isotropic Eliashberg theory in PBEsol run on Ti3NbN4 (P63/mmc) finished: T_c (isotropic Migdal–Eliashberg) = 12.1 K
DFT-PBEsol run on Ba2PtNi3 (R-3m), +2% uniaxial strain along [0001] finished: average volume per atom = 18.1 Å³/atom
DFT-r2SCAN run on GaIn4AsSb4 (R3m), +1.5% uniaxial strain along [0001] finished: mean transverse strain ε_trans = -0.343 %
DFT-r2SCAN run on CaCu5-type YCu5, (10-11) face, top layer a half layer of Cu, then Cu and YCu2 finished: surface relaxation Δz of the outer Cu atoms (relative to the slab center, outward positive) = -0.19 Å
r2SCAN+SOC run on Hf4CoRu3 (Pmmm) finished: orbital magnetic moment of cobalt with spins along the b axis = 0.066 μB, orbital moment of Co for c-axis magnetisation = 0.065 μB
r2SCAN+rVV10 run on PtSeTe (P3m1) finished: average volume per atom = 22.7 Å³/atom
DFT-r2SCAN run on KSeF5 (Pnma) finished: formation energy = -2.25 eV atom⁻¹
DFT-r2SCAN run on LaCoN3 (P-1) finished: energy above hull (E_hull) = 38 meV atom⁻¹, atomization energy per atom = 5.21 eV atom⁻¹, density = 5.84 g/cm3
DFT-r2SCAN run on HfAg3Zn12 (P4/mmm) finished: small-sphere absorption in water over the 400–700 nm range = 11 μm²/μm³, small-sphere absorption in water over the 700–1350 nm range = 2.8 μm²/μm³
DFT-r2SCAN run on B19 VPt (Pmma), +0.8% uniaxial strain along [010] finished: average volume per atom = 14.1 Å³/atom [measured: unstrained VPt (P4/mmm): volume 14.08 Å³/atom (diffraction)]
r2SCAN+U run on KSrUBr6 (P-31c) finished: net magnetic moment μ = 0.33 μ_B/atom
DFT-r2SCAN run on LiAgIn2Te4 (P2221) finished: largest principal value of the r2SCAN BTE lattice thermal conductivity tensor at 300 K = 2.27 W/(m·K)
DFT-r2SCAN run on Ti2In (Cmcm) (remark: The state that began with all its spins parallel has lost its moments, and lies 35 meV per spin above this order in r2SCAN, which is far less than parallel spins do in the model. So its spins don't follow the model, and none of these values can be relied on) finished: Weiss constant θ = -298 K
DFT-r2SCAN run on Ca2Pd2Sn (Immm) finished: formation energy = -0.81 eV atom⁻¹
DFT-r2SCAN run on MgPd8Cu2 (C2/m) finished: CIELAB lightness L* = 84, CIELAB red-green coordinate a* = 0.00, b* = 4, colour coordinate C* (CIELAB) = 4
DD-RSH-CAM run on Ca2P2S6 (P21/c), S vacancy defect, site 4e at 0.27 0.69 0.95 finished: charge-state transition level (2+/1+) referenced to the VBM = 0.82 eV, charge-state transition level (2+/1+) under the CBM = 4.11 eV, charge-state transition level (1+/0) referenced to the VBM = 1.16 eV, charge-state transition level (1+/0) under the CBM = 3.76 eV
HSE06+SOC run on Ba5P2O2 (Ima2), CB electrons finished: absolute Seebeck coefficient S(T = 900 K) at doping level N = 1e+18 cm⁻³ = -565 uV/K, absolute Seebeck coefficient S(T = 900 K) at doping level N = 1e+19 cm⁻³ = -370 uV/K, absolute Seebeck coefficient S(T = 900 K) at doping level N = 1e+20 cm⁻³ = -202 uV/K, absolute Seebeck coefficient S(T = 900 K) at doping level N = 1e+21 cm⁻³ = -87 uV/K
DFT-r2SCAN run on Ra2La2MgTi3O12 (R-3m) finished: effective mass of electrons = 1.40 m₀
DFT-PBEsol run on Ca2HfS4 (Pbam) finished: polycrystalline shear wave velocity = 2.801 km s⁻¹, Debye temperature from elastic constants = 332.2 K
DFT-r2SCAN run on ZnBeS2 (R3m) finished: zinc 3d occupation number per atom = 10, occupied Zn 3d band center relative to the valence band maximum = -6.29 eV, sulfur 3p occupation number per atom = 4.9, occupied S 3p band center relative to the valence band maximum = -2.91 eV
DFT-r2SCAN run on β-gallium oxide hydroxide (Pmn21) finished: hydrogen 1s occupation number per atom = 0.3, occupied H 1s band center relative to the valence band maximum = -5.67 eV
r2SCAN+rVV10 run on LaMg3As3 (R-3) finished: elastic modulus c11 = 105 GPa, elastic modulus c12 = 38.8 GPa, elastic modulus c13 = 34.5 GPa, elastic modulus c33 = 90.5 GPa, elastic modulus c44 = 43.9 GPa, elastic modulus c14 = 1.2 GPa
DFT-r2SCAN run on ZrNiZnAl (F-43m) finished: Re(ε) at 633 nm = 3.2, imaginary relative permittivity (2nk) at 633 nm = 16
DFT-r2SCAN run on Pd3CuZn2 (P4/mmm) finished: average volume per atom = 13.7 Å³/atom